TlTi5Se8 (C2/m), (100) surface, ending in Se over TlTi by DFT (r2SCAN) → vacuum work function 4.80 eV
Fe$_{4}$O$_{5}$F$_{3}$ (Pc, monoclinic) by r²SCAN+U → minimum iron–oxygen bond distance d$_{min}$ 1.85 Å, minimum iron–fluorine bond distance d$_{min}$ 1.97 Å
Bi$_{4}$CuGeIr$_{7}$Te$_{3}$Se$_{8}$ (R3, rhombohedral) by DFT (r2SCAN) → heat of formation -0.33 eV/atom
Zr3Cr2C2N3 (I4mm) by PET-OMat-S (machine-learned potential) → volume per atom 11.4 Å³ per atom
BaRhAgGe (P4/nmm) by DFT (r2SCAN) (remark: metallic, and in good metals electrons carry most of the heat) → bulk-to-shear modulus ratio 2.70, speed of longitudinal sound waves 3.38 km s⁻¹, shear wave velocity 1.69 km s⁻¹, v$_{m}$ 1.89 km s⁻¹, Debye temperature 193 K, amorphous limit of the lattice thermal conductivity 0.44 W/(m K)
CaO$_{2}$Br (C2/m, monoclinic) by r²SCAN shifted to the HSE06 gap → refractive index extrapolated to infinite wavelength 2.03, ε$_{inf}$ 4.10, long-wavelength Δn 0.679, birefringence (λ = 589 nm) 0.112, direct absorption edge (α = 1 μm⁻¹) 1.97 eV, calculated blueshift of the absorption onset from the bandgap 0.06 eV
PtNiGe$_{2}$ (P2$_{1}$/m, monoclinic) by DFT (r2SCAN) → volume per atom 14.9 Å³ per atom
Sn$_{3}$Pb$_{3}$S$_{2}$Te$_{4}$ (P4mm, tetragonal) by PET-OMat-S (machine-learned potential) → lowest zone-center optical phonon frequency (negative if imaginary) -114.7 1/cm
MgTi4GaN2 (P-6m2) by DFT (r2SCAN) → wavelength of the reflectance dip 580 nm, dip reflectivity R$_{dip}$ 47 %
Sn$_{3}$PtSr$_{2}$ (Cm, monoclinic) by DFT (r2SCAN) → unscreened Drude plasma frequency ħω_p 2.59 eV, lowest unscreened intraband plasma energy over electric-field directions 2.04 eV, lowest volume plasmon energy E$_{p}$ 11.97 eV, opaque-surface solar absorptance α$_{sol}$ 46 %, luminous transmittance of a 10 nm thick film 21 %, bandwidth of hyperbolic dispersion 0.00 eV
Zn$_{4}$CdSe$_{5}$ (100) surface (I-4m2, tetragonal), Zn4CdSe5-terminated, with Zn4CdSe5 beneath by DFT (r2SCAN) → surface energy σ 0.40 J/m²
AlN, substitutional H impurity at the N site by hybrid DFT (HSE06) → transition level (+2/0) above E$_{v}$ 3.19 eV, transition level (+2/0) below E$_{c}$ 2.41 eV, acceptor level (0/-1) above E$_{v}$ 4.85 eV, acceptor level (0/-1) below E$_{c}$ 0.75 eV, double acceptor level (-1/-2) above E$_{v}$ 5.21 eV, double acceptor level (-1/-2) below E$_{c}$ 0.39 eV
TiMn$_{2}$Se$_{4}$ (Cm, monoclinic) by DFT (r2SCAN) → ρλ figure of merit along the worst transport axis 576 ×10⁻¹⁶ Ω m², spin polarization of the current 24 %
GaSe (C2/m, monoclinic) by r²SCAN+rVV10 → rigidity modulus 17.4 GPa, modulus of elasticity in tension 43.5 GPa, ν 0.25, mass density 5.00 g/cm3, bulk modulus −V(∂P/∂V) 22.3 GPa, universal elastic anisotropy (A$_{U}$) 3.5 [lab value: GaSe (P-6m2): bulk modulus = 28.6 GPa (the Reuss average, which is a lower bound, from measured elastic constants); GaSe (phase not stated): density = 5.03 g/cm³ (298 K)]
PbMgLi$_{2}$ (Fm-3m, cubic) by DFT (r2SCAN) → mean Bader charge on lithium atoms 0.85 e, mean Bader charge on magnesium atoms 1.05 e, mean Bader charge on lead atoms -2.74 e
YWN3 (P21/m), Mg on Y's site by r²SCAN with HSE06 band edges → transition level (+3/-1) above E$_{v}$ 0.59 eV, transition level (+3/-1) below E$_{c}$ 1.80 eV